Calculations on Ga2Ti2O7 (P21/c, No. 14) with DFT (r2SCAN) yield an inverse volume compressibility of 73.1 GPa.

With DFT (r2SCAN), we obtain for CuZn3Se4 (P-43m, No. 215) an inverse volume compressibility of 65.7 GPa.

Calculations on BaFeO3 (Cmcm, No. 63) with r2SCAN+U yield an inverse volume compressibility of 93.5 GPa. As measured, BaFeO3 (Pm-3m) has a bulk modulus of 120 GPa (powder X-ray diffraction in a diamond-anvil cell to 50 GPa).

Calculations on Sr3FeGe2O9 (P-3m1) with r2SCAN+U yield an inverse volume compressibility of 162 GPa.